rock-salt lanthanum monosulfide (Fm-3m), under biaxial strain of +2% in the (001) plane by PET-MAD-S 1.6 (machine-learned potential) → volume per atom 26.4 Å^3/atom [experiment: unstrained LaS (Fm-3m): volume 24.24 Å³/atom (diffraction)]
GaAs–50% GaSb solid solution with 10^19.5 cm⁻³ Zn doping, grown at 550 °C (anion share 0.3) by r²SCAN → log10 of the free hole concentration p in cm⁻³ 19.50, thermal ionisation energy of the acceptor 0.0164 eV, solute supersaturation Δμ -0.350 eV
YInBr4 (I41/a) by HSE06 → theoretical E_gap 3.79 eV
Mn2Ni4InSn (R-3m) by GGA-PBE → ρ 8.63 g/cm^3, signed distance to the hull of all other phases (positive above) 71 meV/atom, E_coh 4.15 eV per atom, density of states at the Fermi energy 0.58 per eV per atom
cubic calcium fluoride, under biaxial strain of -0.5% in the (001) plane by GW (G0W0 from PBE) → theoretical Eg^dir 10.93 eV [experiment: unstrained CaF2 (Fm-3m): smallest direct gap 12.1 eV (far-UV reflectance)]
TaS2 (P-3m1) by GGA-PBE → ρ 6.11 g/cm^3, signed distance to the hull of all other phases (positive above) 21 meV/atom, E_coh 5.79 eV per atom, density of states at the Fermi energy 0.50 per eV per atom [experiment: density 7.1 g/cm³ (1s, pycnometry); TaS2 (phase not stated): cohesive energy 5.87 eV per atom]
zinc-blende boron phosphide (F-43m), +0.8% uniaxial strain parallel to [001] by GW (G0W0 from PBE) → theoretical Eg^dir 4.276 eV [experiment: BP (F-43m): smallest direct gap 4.25 eV (film, photo- and electroreflectance)]
CsAg2F5 (C2/c) by r²SCAN → magnetic moment per atom 0.00 μ_B/atom
Rb3NbTe4 (P-42_1c) by HSE06 → theoretical E_gap 1.82 eV
LiVN2 (P4/nmm) by HSE06 → theoretical lowest direct bandgap 0.78 eV
rock-salt SrS (Fm-3m) by r²SCAN → formation energy from the elements -2.46 eV per atom [experiment: formation enthalpy -452.7 kJ/mol (cubic, 298 K)]
C15 YIr2 by r²SCAN → e-ph coupling constant 0.388, electronic mean free path ℓ at room temperature 3.827 nm
LuSeCl (Pmmn) by r²SCAN → formation energy from the elements -2.30 eV per atom
GaGe2Te (P-3m1) by HSE06 → theoretical E_gap 0.87 eV
MnFeS2 (Pmc2_1) by r²SCAN → ρ 3.60 g/cm^3, signed distance to the hull of all other phases (positive above) 36 meV/atom, E_coh 4.25 eV per atom
K2PtP2 (Cmcm) by r²SCAN+rVV10 → highest Γ-point phonon frequency without LO–TO splitting 504 cm⁻¹
Na2PtBi (F-43m) by r²SCAN → formation energy from the elements -0.32 eV per atom
PtCuAl2 (P4/mmm) by GGA-PBEsol → lowest q = 0 optical phonon frequency ν_opt (minus sign if imaginary) 95.38 cm⁻¹
Li2FCl (P4/mmm) by HSE06 → theoretical E_gap 8.07 eV
Ba2SrTi3O9 (Pmm2) by SevenNet-l3i5 (machine-learned potential) → formation energy from the elements -3.11 eV per atom
zinc-blende CdSe (F-43m), -1.6% biaxial strain in the (001) plane by GGA-PBEsol → bulk elastic modulus 54 GPa [experiment: unstrained CdSe (P63mc): bulk modulus 53.4 GPa]
NaHg2 (Fd-3m), same cell size and shape as NaAg2 by r²SCAN → density of states N(E) averaged over approximately EF ± 0.2 eV 0.316 states/eV per atom
scheelite lutetium orthovanadate by GGA-PBEsol → ρ 7.17 g/cm^3 [experiment: LuVO4 (zircon-type, I41/amd): density 6.266 g/cm³ (single crystal, 296 K, X-ray density, single-crystal X-ray diffraction)]
CaSnN2 (R-3m), temperature: 300, carriers: holes, doping: 19 by AMSET in r²SCAN with spin-orbit coupling → AMSET thermopower at room temperature for 10¹⁹ cm⁻³ hole doping 427 uV/K